Simulation summary

| Crystal | Space group | System | Functional | Remark | Result | experimental value |
|---|---|---|---|---|---|---|
| B<sub>2</sub>GaMg<sub>2</sub>Pt<sub>5</sub> | No. 127 | - | r2SCAN meta-GGA | - | interband ε2 (0.5 eV) 72; interband ε2 (0.75 eV) 53; interband ε2 (1 eV) 30; interband ε2 (1.25 eV) 21; interband ε2 (1.5 eV) 18; interband ε2 (2 eV) 19 | - |
| Cd<sub>4</sub>MgSe<sub>5</sub> | No. 82 | - | r2SCAN+SOC | - | volume 28 Å³/atom | - |
| TaN | I41md | - | HSE06 hybrid DFT | - | theoretical smallest direct gap 1.403 eV | - |
| Sb2S6O21 | P-1 | Te on Sb's site, site 2i at 0.24 0.08 0.74, in the growth that favours it most | r2SCAN+rVV10 with HSE06 band edges | - | formation energy with Fermi level in mid gap 1.08 eV | - |
| half-Heusler ErPtSb | - | - | r2SCAN meta-GGA | - | isochoric specific heat at 298 K 0.150 J/(g K) | - |
| CMgZn | No. 216 | - | DFT-LDA | - | median energy of the optical transitions 4.368 eV | - |
| Ga<sub>8</sub>Mg<sub>3</sub> | No. 12 | - | r2SCAN meta-GGA | - | elastic constant (C44) 16.8 GPa; elastic constant (C55) 15.6 GPa; elastic constant (C66) 11.7 GPa; elastic constant (C15) 1.9 GPa; elastic constant (C25) 4.9 GPa; elastic constant (C35) -12.6 GPa | - |
| Ag<sub>2</sub>GeIn<sub>2</sub>S<sub>6</sub> | No. 9 | - | r2SCAN meta-GGA | - | largest shear thickness coupling k2 2.8 %; largest clamped film e31f 0.23 C/m²; largest harvesting figure 0.62 GPa | - |
| Mn<sub>3</sub>RuSc<sub>2</sub> | No. 12 | (110) surface, top layer half a plane of Mn, then Sc | r2SCAN meta-GGA | - | outer atoms move out from slab middle (Mn) 0.03 Å | - |
| CsHI<sub>2</sub> | No. 140 | uniaxial strain ε = -0.5% along [100] | r2SCAN+SOC | - | theoretical smallest direct gap 3.994 eV | - |
| BaLaPd2Sb2 | P-3m1 | - | r2SCAN+rVV10 | - | states at the Fermi level per eV per atom of its element (Ba 5d) 0.13; states at the Fermi level per eV per atom of its element (La 5d) 0.27; states at the Fermi level per eV per atom of its element (La 4f) 0.045; states at the Fermi level per eV per atom of its element (Pd 4d) 0.20; states at the Fermi level per eV per atom of its element (Sb 5s) 0.010; states at the Fermi level per eV per atom of its element (Sb 5p) 0.33 | - |
| AgZnZr<sub>2</sub> | No. 123 | - | DFT (PBEsol) | - | lowest optical phonon at the zone centre (negative if imaginary) 104.5 cm⁻¹ | - |
| CaInY | No. 156 | - | r2SCAN meta-GGA | - | permittivity at 633 nm (ε1) -2.4; permittivity at 633 nm (ε2) 13 | - |
| Sb<sub>3</sub>TeTi<sub>12</sub> | No. 47 | - | r2SCAN meta-GGA | - | density 6.24 g/cm³ | - |
| Fr2CsAuF6 | Fm-3m | - | DFT (PBEsol) | - | lowest optical phonon at the zone centre (negative if imaginary) -177.7 cm⁻¹ | - |
| Al<sub>2</sub>PtYZn | No. 107 | (100) surface, 12.2 Å thick | DFT-LDA | doubtful: it includes the strain energy of another functional's geometry | surface energy 1.6 J/m2 | - |
| Ga<sub>6</sub>Mg<sub>4</sub>Pd<sub>7</sub> | No. 229 | - | r2SCAN meta-GGA | - | volume 16 Å³/atom | - |
| C9H3F5O2 | P-1 | - | r2SCAN+rVV10 shifted to the HSE06 gap | - | theoretical onset above band gap 0.05 eV; onset of direct absorption at 10 per μm 3.65 eV; direct absorption at 589 nm 0.00 per μm; efficiency of an ideal solar cell 0.5 μm thick by direct absorption 0.7 % | - |
| AlCrO<sub>8</sub>Pt<sub>2</sub> | No. 71 | - | r2SCAN meta-GGA | without LO-TO splitting | top optical phonon 774 cm-1 | - |
| Heusler Co<sub>2</sub>MnSi | No. 225 | (111) plane strained biaxially by -2% | HSE06 hybrid DFT | - | net moment 1.3 μB/atom | unstrained Co2MnSi (Heusler L2_1, Fm-3m): saturation moment per atom = 1.25 μB (low temperature magnetometry) |
| Al4SnO7 | Pmn21 | - | r2SCAN meta-GGA | - | energy above hull 110 meV/atom; cohesive energy 6.01 eV/atom; density 3.46 g/cm³; formation energy with spin-orbit coupling -2.878 eV/atom | - |
| BaC<sub>2</sub>NiO<sub>6</sub> | No. 166 | - | r2SCAN+U | - | nearest neighbours (C–O) 1.28 Å; nearest neighbours (Ni–O) 2.05 Å; nearest neighbours (Ba–O) 2.92 Å | - |
| S<sub>4</sub>SnZn<sub>2</sub> | No. 82 | using the Zn<sub>2</sub>SnSe<sub>4</sub> cell parameters | DFT (PBEsol) | - | lowest optical phonon at the zone centre (negative if imaginary) 90.79 cm⁻¹ | - |
| Sb<sub>2</sub>Zn | No. 33 | - | DFT (PBEsol) | - | lowest optical phonon at the zone centre (negative if imaginary) 37.16 cm⁻¹ | - |
| MoNi<sub>8</sub> | No. 139 | - | HISS | - | theoretical band gap 0.0 eV | - |
| Hf (0001) [P6<sub>3</sub>/mmc] on a Ba<sub>2</sub>NF (10-14) [R-3m] substrate | - | - | r2SCAN+rVV10 | this method failed a lab check: work of separation | work of separation 1.87 J/m² | - |
| Na<sub>2</sub>O<sub>6</sub>Rh<sub>2</sub>Sn | No. 12 | - | r2SCAN meta-GGA | - | hole mass (along b) 4.5 m_e; hole mass (at 4° from a) 5.5 m_e; hole mass (at 4° from the normal to the ab plane) 38 m_e | - |
| Ag<sub>3</sub>Al<sub>4</sub>Ba<sub>2</sub>In | No. 115 | - | r2SCAN meta-GGA | - | width of hyperbolic range 0.00 eV; mean interband ε2 from 800 to 2500 nm 33 | - |
| Ag<sub>2</sub>AlInTe<sub>4</sub> | No. 82 | vacancy on the Ag sublattice (V<sub>Ag</sub>), Wyckoff position 2c at (0, 0.5, 0.25), growth conditions giving the defect its lowest formation energy | r2SCAN+rVV10 with HSE06 band edges | - | formation energy with Fermi level at valence band top (charge 0) 0.65 eV; formation energy with Fermi level at valence band top (charge -1) 0.70 eV | - |
| NNi<sub>2</sub>W<sub>3</sub> | No. 213 | - | r2SCAN, from the optical spectrum | - | plasma energy of the free electrons 1.57 eV | - |
| La<sub>3</sub>MgRh | No. 12 | - | r2SCAN meta-GGA | - | energy of formation -0.4 eV/atom | - |
| AlMg<sub>2</sub>Zn<sub>2</sub> | No. 127 | (100) surface, 16.5 Å thick | HSE06 hybrid DFT | - | work function 3.7 eV | - |